Computed values

Measurements on AgF (Fm-3m) find a volume of 14.89 Å³/atom (diffraction).
Task: estimate the PET-MAD, anharmonic (SCPH), at 300 K (on a structure that the potential relaxed and DFT didn't) result for AgF (silver fluoride) in Fm3̄m, #225 (temperature: 300).
Answer: mean atomic volume at 300 K by SCPH with a machine-learned force field (MLFF) 14.97 Å3/atom

Task: estimate the PET-MAD, anharmonic (SCPH), at 300 K, on a structure that the potential relaxed and DFT didn't result for RbAlSiO₄ in F4̄3m, #216 (temperature: 300).
Answer: mean atomic volume at 300 K by SCPH with a machine-learned force field (MLFF) 16.41 Å3/atom